CuInSeS (I212121)
functional: r2SCAN with spin–orbit coupling
remark: The undoped crystal's own electrons and holes change the coefficient by 10 μV/K or more up to 10¹⁸ per cm³ at 300 K, up to 10¹⁹ at 600 K and up to 10²⁰ at 900 K, and the second set's often at heavier doping and lower temperature too. Those values, of which some even have their sign reversed, hang on the gap, and on giving electrons and holes the same relaxation time. r2SCAN usually makes a gap too narrow. HSE06 gives these bands a gap of 0.97 eV
thermoelectric power of the undoped crystal parallel to the c axis at 300 K: -254 uV/K
thermoelectric power of the undoped crystal parallel to the c axis at 600 K: -125 uV/K
thermoelectric power of the undoped crystal parallel to the c axis at 900 K: -89 uV/K

PtRhFeV (Pmmm), +0.5% uniaxial deformation along [001]
functional: DFT (r2SCAN)
remark: doubtful
lowest optical-branch frequency at the BZ center (negative for an imaginary mode): 114.3 1/cm

tricalcium tungstate (001) with a lanthanum oxychloride (001) overlayer
functional: r2SCAN+rVV10
work of interfacial separation: 0.669 J m-2
closest atomic contact across the interface: 2.67 Å
dipole-induced potential shift at the interface: 1.30 eV

SnHfSe2Te2 (C2/m), +2% isotropic strain within the (100) plane
functional: r2SCAN+D3(BJ)
lowest optical-branch frequency at the BZ center (negative for an imaginary mode): 29.80 1/cm

Zr6WIr5 (Immm)
functional: DFT (r2SCAN)
Zr–Ir nearest-neighbor distance: 2.78 Å
Zr–W nearest-neighbor distance: 2.86 Å

NiLaSb (F-43m), 121Sb nuclear gamma resonance (NGR) spectrum
functional: DFT (r2SCAN)
Sb isomer shift relative to InSb: 1.24 mm/s
eQV_zz(Sb): 0.00 mm/s

MoNbAlO7 (C2/m)
functional: r2SCAN+rVV10
formation energy per atom: -2.6 eV atom⁻¹

SnIn2ZnO6 (R3)
functional: DFT (r2SCAN)
piezoelectric stress coefficient e33 maximized over crystal orientation: 1.24 C m⁻²
piezoelectric coefficient d33 maximized over crystal orientation: 5.1 pC/N
maximum piezoelectric strain constant in shear: 6.7 pC/N
abs(dh): 6.1 pC/N
largest longitudinal open-circuit electric field per unit uniaxial stress: 34.2 mV m/N
maximum thickness-mode electromechanical coupling coefficient k_t²: 4.4 %

CeLa3Na4S8 (R-3m)
functional: r2SCAN+rVV10 shifted to the HSE06 gap
RI (long-wavelength limit): 2.06
high-frequency dielectric constant: 4.26
refractive index n (λ = 589 nm): 2.12
birefringence in the long-wavelength limit: 0.100
optical birefringence at 589 nm: 0.112
Vd: 26

chalcopyrite CuBSe2, temperature: 900, bands: hse06, carriers: electrons, doping: 19
functional: phonons at Γ and the response to a field (r2SCAN)
εs (AMSET input): 9.9
effective polar phonon frequency in energy units: 46 meV

Cu2YF6 (C2/m)
functional: DFT (r2SCAN)
mean on-site force constant Φii of Y: 202 N/m
mean on-site force constant Φii of Cu: 136 N/m
mean on-site force constant Φii of F: 90 N/m

diamond cubic Si (Fd-3m), P on Si's site next to interstitial H
functional: hybrid DFT (HSE06)
metastable double donor level (+2/+1) above Ev: 0.45 eV
metastable double donor level (+2/+1) below Ec: 0.69 eV

SnZnCa (P63/mmc)
functional: DFT (r2SCAN)
number of electrons in occupied 3d states per Zn atom: 10
centre of gravity of the occupied Zn 3d states with respect to the Fermi energy: -8.01 eV
number of electrons in occupied 5s states per Sn atom: 1.7
centre of gravity of the occupied Sn 5s states with respect to the Fermi energy: -7.91 eV
number of electrons in occupied 5p states per Sn atom: 4.3
centre of gravity of the occupied Sn 5p states with respect to the Fermi energy: -2.45 eV

Ga3Zr2 (Fdd2)
functional: DFT (r2SCAN)
Fermi-level DOS projected onto Zr 4d orbitals (per eV per Zr atom): 0.86
Fermi-level DOS projected onto Ga 4s orbitals (per eV per Ga atom): 0.012
Fermi-level DOS projected onto Ga 4p orbitals (per eV per Ga atom): 0.16

AuNi2Ti3 (P-3m1)
functional: DFT (r2SCAN)
average Ti Bader charge: 1.24 e
average Ni Bader charge: -1.09 e
average Au Bader charge: -1.53 e

Nb2LaO6Cl (Pnma)
functional: DFT (r2SCAN)
average Bader volume of La: 19.0 Å³
average Bader volume of Nb: 9.2 Å³
average Bader volume of O: 14.0 Å³
average Bader volume of Cl: 28.8 Å³

Ir2Ni2Co3 (C2/m)
functional: DFT (r2SCAN)
magnitude of ms(Co) with SOC: 2.06 μB
magnitude of ms(Ni) with SOC: 0.82 μB
magnitude of ms(Ir) with SOC: 0.50 μB
total spin magnetization with SOC: 8.37 μB per formula unit

orthorhombic silicon diselenide (Ibam), +3% isotropic strain within the (001) plane
functional: r2SCAN+D3(BJ)
remark: without LO-TO splitting
maximum zone-center phonon frequency (no LO-TO splitting): 509 1/cm
lab value: unstrained SiSe2 (bulk chain structure of edge-sharing tetrahedra, Ibam): highest zone-centre phonon = 515 cm⁻¹ (Raman)

ScSb3Te6 (R-3m), point defect Sn_{Sb}
functional: the study of a defect (r2SCAN+rVV10, against HSE06's band edges)
defect formation energy E_f (EF at midgap, most favorable chemical potentials): 0.10 eV

NdKSiS4 (P21)
functional: r2SCAN and r2SCAN+rVV10
remark: signs depend on the cell's orientation
electro-optic coefficient r63: -0.17 pm/V
electro-optic coefficient r41: -0.09 pm/V

SnIn2Rh2 (P-3m1), +3% isotropic strain within the (0001) plane
functional: DFT (r2SCAN)
strain along the (0001) plane normal: -1.892 %

FeV5 (Cmmm)
functional: DFT (r2SCAN)
Curie point temperature: 112 K
MFA critical temperature Tc: 222 K
Curie–Weiss temperature: -628 K
magnon bandwidth: 215 meV

Fe2NiB2 (P4/mbm)
functional: DFT (r2SCAN)
saturation magnetic polarisation Js: 1.34 T
Fermi-level spin polarization: -25 %

HfSe5 (Cmcm)
functional: r2SCAN+D4
interlayer slip barrier per unit area: 2.50 meV/Å^2
interlayer sliding barrier (at the harder gap if there are two): 2.50 meV/Å^2